First-principles data

formula & symmetry & case & experiment & method & calculated E_gap [eV] \\
\hline
monoclinic Pu3IBr7 & Cm & - & - & r²SCAN+rVV10 & 0.0 \\
BaAl4O7 & Pnma & - & - & HSE06 & 6.0 \\
tetragonal Pt2Ru4WTa & I4/mmm & - & - & HSE06 & 0.0 \\
monoclinic MoCuRbBr6 & C2 & - & - & r²SCAN+U+rVV10 & 0.7 \\
rhombohedral Sn5Te4S & R3m & - & - & r²SCAN+rVV10 & 0.1 \\
tetragonal PdSrGe & I41md & - & - & HSE06 & 0.0 \\
monoclinic Al3YN4 & Cm & - & - & r2SCAN & 3.0 \\
trigonal AlGa2N3 & P3m1 & uniaxial [0001] strain of +1.5% & AlGa2N3 (alloy, P63mc): band gap = 4.09 eV (film, photoluminescence peak) & DD-RSH-CAM & 4.0 \\
triclinic Na3LiC4O8 & P1 & - & - & HSE06 & 5.1 \\
MgYAu2Zn2 & P-3m1 & - & - & r2SCAN & 0.0 \\
cubic P & Pa-3 & P = 1.5 GPa & P (orthorhombic black phosphorus (A17), Cmce) at ambient pressure: band gap = 0.35 eV & HSE06+D3(BJ) & 0.0 \\
hexagonal Tl3PO4 & P63 & - & - & LDA & 2.4 \\
Al4NAs2P & P3m1 & - & - & SCAN+rVV10 & 0.2 \\
Rb2SiAs2 & Ibam & - & - & r2SCAN & 1.3 \\
orthorhombic P3O7 & Pnma & - & - & r²SCAN+rVV10 & 5.3 \\
trigonal Al2ScF9 & P-3m1 & - & - & PBEsol & 6.8 \\